Crystal & Space group & Case & Functional & Result & measured \\
\hline
Ta$_3$FeNi & Cmme & - & PBEsol+DMFT & γ 41.265 mJ/(mol K²) & - \\
A15 Mo3Si & Pm-3n & - & PBEsol+DMFT & γ 4.964 mJ/(mol K²) & - \\
HfNb$_3$CN$_2$ & Imm2 & - & PBEsol+DMFT & γ 8.561 mJ/(mol K²) & - \\
Ag$_3$TeS & P$\bar{1}$ & - & r²SCAN & hull distance 59 meV/atom; atomisation energy per atom 2.81 eV/atom; D(E$_F$) 0.25 per eV per atom; γ$_{band}$ 3.00 mJ/(mol K²); theoretical density 6.98 g/cm^3; ΔE$_f$ with SOC -0.045 eV/atom & - \\
ZnNi$_2$O$_4$ & I4$_1$/a & - & r2SCAN+U & 50 K vibrational entropy 4.2 J/(mol K); 100 K vibrational entropy 21.0 J/(mol K); 200 K vibrational entropy 69.3 J/(mol K); 298 K vibrational entropy 114.8 J/(mol K); 600 K vibrational entropy 218.4 J/(mol K); 1000 K vibrational entropy 303.1 J/(mol K) & - \\
K4Y3ThS8 & R-3m & - & r2SCAN+rVV10 & hull distance 25 meV/atom; atomisation energy per atom 5.11 eV/atom; D(E$_F$) 0.30 per eV per atom; γ$_{band}$ 11.2 mJ/(mol K²); theoretical density 3.67 g/cm^3; ΔE$_f$ with SOC -2.131 eV/atom & - \\
Zr$_2$CuAl$_3$ & P6/mmm & - & r²SCAN & hull distance 67 meV/atom; atomisation energy per atom 4.84 eV/atom; D(E$_F$) 0.41 per eV per atom; γ$_{band}$ 5.82 mJ/(mol K²); theoretical density 5.20 g/cm^3 & - \\
HgInF & P4/nmm & - & r²SCAN & hull distance 26 meV/atom; atomisation energy per atom 2.48 eV/atom; D(E$_F$) 0.10 per eV per atom; γ$_{band}$ 0.69 mJ/(mol K²); theoretical density 8.52 g/cm^3; ΔE$_f$ with SOC -1.217 eV/atom & - \\
Ni$_2$In$_3$ with 1/8 of the Ni sublattice occupied by Fe & - & - & r²SCAN & volume change vs. the unreacted elements -11.22 %; heat of formation (ΔH$_{form}$) -0.1618 eV/atom; energy relative to competing phases 0.0378 eV/atom & - \\
La$_4$CNF$_2$ & P2/m & - & r²SCAN & hull distance 38 meV/atom; atomisation energy per atom 5.72 eV/atom; D(E$_F$) 0.38 per eV per atom; γ$_{band}$ 7.12 mJ/(mol K²); theoretical density 6.79 g/cm^3 & - \\
Ti$_2$W$_2$C$_3$ & I4/mmm & - & PBEsol+DMFT & γ 8.862 mJ/(mol K²) & - \\
Cd$_2$LaRh & Cmcm & +2% [010] uniaxial strain & PBEsol+DMFT & γ 5.772 mJ/(mol K²) & - \\
Fe2GaC & P-6m2 & -2% biaxial strain in the (10-10) plane & PBEsol+DMFT & γ 29.560 mJ/(mol K²) & - \\
Ag$_2$GaAlSe$_4$ & I$\bar{4}$ & - & r2SCAN+rVV10 & heat capacity at constant volume (50 K) 78.4 J/(mol K); heat capacity at constant volume (100 K) 132.8 J/(mol K); heat capacity at constant volume (200 K) 174.4 J/(mol K); heat capacity at constant volume (298 K) 187.2 J/(mol K); heat capacity at constant volume (600 K) 196.0 J/(mol K); heat capacity at constant volume (1000 K) 198.4 J/(mol K) & - \\
BaCa2MgSi2O8 & P-3 & - & r²SCAN & heat capacity at constant volume (50 K) 38 J/(mol K); heat capacity at constant volume (100 K) 108 J/(mol K); heat capacity at constant volume (200 K) 202 J/(mol K); heat capacity at constant volume (298 K) 252 J/(mol K); heat capacity at constant volume (600 K) 315 J/(mol K); heat capacity at constant volume (1000 K) 336 J/(mol K) & - \\
RuRh$_2$Pt & P4/mmm & - & r²SCAN & hull distance 0.0 meV/atom; atomisation energy per atom 5.75 eV/atom; D(E$_F$) 0.94 per eV per atom; γ$_{band}$ 8.92 mJ/(mol K²); theoretical density 14.84 g/cm^3; ΔE$_f$ with SOC -0.038 eV/atom & - \\
MgNiP & I4/mmm & - & PBEsol+DMFT & γ 1.728 mJ/(mol K²) & - \\
Mg$_2$Rh$_3$O$_8$ & C2/m & - & r²SCAN & hull distance 106 meV/atom; atomisation energy per atom 4.74 eV/atom; D(E$_F$) 0.36 per eV per atom; γ$_{band}$ 11.0 mJ/(mol K²); theoretical density 5.51 g/cm^3 & - \\
Ba$_4$Ir$_6$O$_{19}$ & I23 & - & r²SCAN & heat capacity at constant volume (50 K) 113 J/(mol K); heat capacity at constant volume (100 K) 246 J/(mol K); heat capacity at constant volume (200 K) 447 J/(mol K); heat capacity at constant volume (298 K) 557 J/(mol K); heat capacity at constant volume (600 K) 673 J/(mol K); heat capacity at constant volume (1000 K) 705 J/(mol K) & - \\
Ti$_2$Al$_4$C$_5$ & R$\bar{3}$m & - & r²SCAN & hull distance 74 meV/atom; atomisation energy per atom 6.04 eV/atom; D(E$_F$) 0.18 per eV per atom; γ$_{band}$ 4.6 mJ/(mol K²); theoretical density 3.64 g/cm^3 & - \\
MgHfNiCu & F-43m & - & r²SCAN & hull distance 87 meV/atom; atomisation energy per atom 4.37 eV/atom; D(E$_F$) 0.63 per eV per atom; γ$_{band}$ 5.92 mJ/(mol K²); theoretical density 8.90 g/cm^3; ΔE$_f$ with SOC -0.222 eV/atom & - \\
MgHg$_2$CdS$_4$ & I$\bar{4}$2m & - & r2SCAN+rVV10 & 50 K vibrational entropy 66.4 J/(mol K); 100 K vibrational entropy 130.4 J/(mol K); 200 K vibrational entropy 230.4 J/(mol K); 298 K vibrational entropy 300.8 J/(mol K); 600 K vibrational entropy 433.6 J/(mol K); 1000 K vibrational entropy 534.4 J/(mol K) & - \\
MgGe$_2$ & R$\bar{3}$m & - & GGA-PBEsol & lowest zone-center optical phonon frequency (negative if imaginary) 159.5 cm^-1; linear CTE α$_{avg}$ (300 K) 16.51 ppm/K; overall Grueneisen parameter (T = 300 K) 1.448; heat capacity C$_p$ at room temperature 72.99 J/(mol K); entropy at 298.15 K 107.64 J/(mol K) & - \\
La$_2$PdAgSb$_4$ & P$\bar{4}$m2 & - & r2SCAN+rVV10 & hull distance 28 meV/atom; atomisation energy per atom 4.31 eV/atom; D(E$_F$) 0.50 per eV per atom; γ$_{band}$ 9.36 mJ/(mol K²); theoretical density 7.87 g/cm^3; ΔE$_f$ with SOC -0.904 eV/atom & - \\
Zr$_2$MoGe$_2$Si$_4$ & C2 & external pressure of 6 GPa & PBEsol+DMFT & γ 5.247 mJ/(mol K²) & - \\
Hf$_2$Mn$_3$Ni & R$\bar{3}$m & - & r²SCAN & hull distance 13 meV/atom; atomisation energy per atom 4.77 eV/atom; D(E$_F$) 0.66 per eV per atom; γ$_{band}$ 9.42 mJ/(mol K²); theoretical density 10.39 g/cm^3; ΔE$_f$ with SOC -0.262 eV/atom & - \\
InWO$_4$ & Cmmm & - & harmonic phonons (r2SCAN+U, with PBEsol+U's Born charges) & r2SCAN+U top-to-bottom frequency ratio of the first phonon gap (1 if gapless) 1; zero-point vibrational energy (ZPVE) calculated with r2SCAN+U 68.3 meV/atom; r2SCAN+U vibrational entropy S$_{vib}$ at 298 K 115.2 J/(mol K); harmonic lattice specific heat at T = 298 K at the r²SCAN+U level 112.8 J/(mol K) & - \\
MgTaRu$_2$ & P4/mmm & - & r²SCAN & hull distance 0.0 meV/atom; atomisation energy per atom 5.96 eV/atom; D(E$_F$) 0.49 per eV per atom; γ$_{band}$ 4.68 mJ/(mol K²); theoretical density 11.05 g/cm^3; ΔE$_f$ with SOC -0.400 eV/atom & - \\
Zr$_{12}$ZnIn$_3$ & P4/mmm & - & r²SCAN & hull distance 10 meV/atom; atomisation energy per atom 5.06 eV/atom; D(E$_F$) 0.86 per eV per atom; γ$_{band}$ 32.3 mJ/(mol K²); theoretical density 7.16 g/cm^3 & - \\
KBaV2O6 & Fm-3m & - & PBEsol+DMFT & γ 9.30 mJ/(mol K²) & - \\
Ti$_6$Al$_3$C$_2$N & P6$_3$22 & - & PBEsol+DMFT & γ 11.54 mJ/(mol K²) & - \\
Ru$_2$B$_3$ & P6$_3$/mmc & - & r²SCAN & V(300 K) 9.44 Å^3/atom; ρ(300 K) 8.25 g/cm^3; static bulk modulus 309 GPa; bulk modulus at 0 K 301 GPa; bulk modulus at room temperature 298 GPa; constant-pressure heat capacity at room temperature 86.0 J/(mol K) & volume = 9.36 Å³/atom (diffraction), density = 8.32 g/cm³ (hexagonal, theoretical density from lattice) \\